{"compound": "RbNa2SbO4", "space_group": "I-42m", "method": "LDA (VWN)", "calculated lowest direct band-gap energy E_dir [eV]": 2.700}
{"compound": "PbZn4SSe4", "space_group": "R3m", "system": "using the CdZn4SSe4 cell parameters", "method": "GW (G0W0@PBE)", "calculated lowest direct band-gap energy E_dir [eV]": 1.740}
{"compound": "MgGa2SSe3", "space_group": "P1", "system": "+2% [001] uniaxial strain", "method": "HSE06 hybrid DFT", "calculated lowest direct band-gap energy E_dir [eV]": 3.026, "elastic strain energy [meV atom⁻¹]": 1.790, "stress along the uniaxial loading direction (positive for tension) [GPa]": 1.185}
{"compound": "ordered Sc0.5In0.5N", "space_group": "R-3m", "method": "mTASK", "calculated lowest direct band-gap energy E_dir [eV]": 3.571}
{"compound": "W2MoS5Te", "space_group": "P3m1", "method": "sX-LDA", "calculated lowest direct band-gap energy E_dir [eV]": 1.139}
{"compound": "Mg2Sc2S2Se3", "space_group": "P-3m1", "method": "HSE06+D3", "calculated lowest direct band-gap energy E_dir [eV]": 2.753}
{"compound": "GeC", "space_group": "P3m1", "method": "DFT-LDA", "calculated lowest direct band-gap energy E_dir [eV]": 3.211}
{"compound": "NaAg2InCl6", "space_group": "R3", "method": "HISS", "calculated lowest direct band-gap energy E_dir [eV]": 4.127}
{"compound": "chalcopyrite CuInS2", "space_group": "I-42d", "observed": "band gap = 1.5 eV (chalcopyrite)", "method": "HSE06 hybrid DFT", "calculated lowest direct band-gap energy E_dir [eV]": 1.235}
{"compound": "SrBrI", "space_group": "P4/nmm", "observed": "SrBrI (Pnma): optical gap = 5.7 eV (78 K)", "method": "GW (G0W0@HSE06)", "calculated lowest direct band-gap energy E_dir [eV]": 6.005}
{"compound": "KNbO3", "space_group": "R-3", "method": "r2SCAN meta-GGA", "calculated lowest direct band-gap energy E_dir [eV]": 4.481}
{"compound": "ordered Ta0.5Nb0.5CoSi", "space_group": "P-4m2", "system": "biaxially strained by +0.75% in the (001) plane", "method": "HSE06 hybrid DFT", "remark": "doubtful: the step to a band edge, which was taken from another method's bands, may not hold here", "calculated lowest direct band-gap energy E_dir [eV]": 2.015}
{"compound": "SrCa2WN4", "space_group": "Pmn21", "method": "mBJ", "calculated lowest direct band-gap energy E_dir [eV]": 3.874}
{"compound": "KSnGaF6", "space_group": "P312", "method": "HSE06 hybrid DFT", "calculated lowest direct band-gap energy E_dir [eV]": 5.275, "directionally averaged hole effective mass (harmonic mean) [m_e]": 1.137}
{"compound": "InGa5As6", "space_group": "P3m1", "method": "HSE06 hybrid DFT", "calculated lowest direct band-gap energy E_dir [eV]": 0.845, "directionally averaged hole effective mass (harmonic mean) [m_e]": 0.174}
{"compound": "half-Heusler NbIrGe", "space_group": "F-43m", "method": "GW (G0W0@PBEsol)", "calculated lowest direct band-gap energy E_dir [eV]": 1.749}